Computed values

1. LiSiBO4 (I-4): r2SCAN+rVV10 shear modulus 77 GPa, modulus of elasticity 188 GPa
2. tetragonal LiCaIr4Ge4 (No. 123): r²SCAN bulk modulus 127 GPa
3. tetragonal CaAg2Zn2 (No. 139): r²SCAN bare intraband plasma frequency ħω_p 6.58 eV, lowest unscreened intraband plasma energy over electric-field directions 6.46 eV, lowest-energy plasmon 8.59 eV, plasmonic figure of merit −ε′/ε″ at 633 nm 2.1, solar absorptance of an opaque sample 16 %, visible light transmission (VLT) through a 10 nm film 40 %
4. tetragonal CaSeO4 (No. 88), vacancy on the calcium sublattice, in equilibrium with the competing phases the host would decompose into: r2SCAN with HSE06 band edges (remark: further charges may be stable) ΔE_f(q = +1) with the Fermi energy at the VBM 3.50 eV, ΔE_f(q = 0) with the Fermi energy at the VBM 4.72 eV, ΔE_f(q = -1) with the Fermi energy at the VBM 5.94 eV, ΔE_f(q = -2) with the Fermi energy at the VBM 7.94 eV
5. cubic SmH2, neutral vacancy on the hydrogen sublattice, H-rich growth conditions: r²SCAN formation energy without structural relaxation 1.62 eV
6. orthorhombic BaFe2OS2 (No. 59): r²SCAN largest on-site spin moment (sphere-integrated) 2.94 μB, energy by which the best altermagnetic configuration is favored over the best non-altermagnetic one -23 meV per magnetic atom; vs measured: ordered moment = 3.17 μB (for Fe, 1.8 K, neutron powder diffraction)
7. cubic FeNi (No. 227): r²SCAN saturation magnetization 1.82 T, degree of spin polarisation at the Fermi energy -67 %; vs measured: FeNi (Fm-3m): saturation magnetisation = 1.6 T (nominal composition, typical value)
8. tetragonal ThNI (No. 129): r2SCAN+rVV10 and r2SCAN Fröhlich polaron constant α of conduction electrons 2.07, electron polaron binding energy 79 meV, polaron effective mass m*_p (electron) 1.2 m_e, average ħω_LO 38 meV
9. orthorhombic Al2GeO5 (No. 63), (010) slab, 2 O termination above 2 Al: r²SCAN E_SS − E_V (filled surface states) 0.52 eV, depth of empty surface states below the conduction band minimum 0.43 eV, scalar surface stress ½ Tr f (positive if tensile) 1.8 N/m
10. InAs/Hg0.4375Cd0.0625Mg0.5S0.4375Te0.5625, strained to InAs (110): HSE06 + SOC VBO (InAs relative to Hg0.4375Cd0.0625Mg0.5S0.4375Te0.5625) 0.396 eV, calculated energy gap of InAs 0.300 eV, calculated energy gap of Hg0.4375Cd0.0625Mg0.5S0.4375Te0.5625 1.274 eV
11. orthorhombic YGe2 (No. 65): r²SCAN total e–ph coupling constant 0.60, proportion of the total e-ph coupling strength λ carried by the three lowest-lying branches 35 %, superconducting critical temperature T_c 1.6 K, anisotropic T_c 1.7 K, McMillan T_c 1.8 K, Tc (Allen-Dynes) 1.9 K; vs measured: YGe2 (Cc (tetragonal), I41/amd): superconducting temperature = 3.8 K
12. trigonal LiSmCu2P2 (No. 164): r²SCAN stiffness coefficient c11 231 GPa, stiffness coefficient c12 56.3 GPa, stiffness coefficient c13 44.1 GPa, stiffness coefficient c33 147 GPa, stiffness coefficient c44 52.7 GPa, stiffness coefficient c14 -30.5 GPa
13. LaIr2Al2, (100)-oriented slab, ≈8-Å-thick layer with the outermost Al substituted by In, indices in the ordered crystal's lattice basis: GGA-PBEsol mean NN distance 2.586 angstrom, vertical height h between the lowest and highest atoms 7.566 angstrom, distance from a substituted site to the nearest host atom in the film 2.644 angstrom
14. Pb5Se4Te (P63/mmc): PET-OMat-S (machine-learned potential) isotropic shear modulus μ (Hill approximation) 7.01 GPa, VRH Young's modulus 19.74 GPa, E − E(P3m1 ordering) 0.585 meV per atom, Poisson's ratio ν_H in the Hill approximation 0.408
15. tetragonal BaC2 (I4/mmm), (110) surface: r²SCAN surface ionization potential (IP) 4.39 eV
16. orthorhombic Pb4As2S6ICl (No. 31): r2SCAN+rVV10 average electron effective mass 0.97 m_e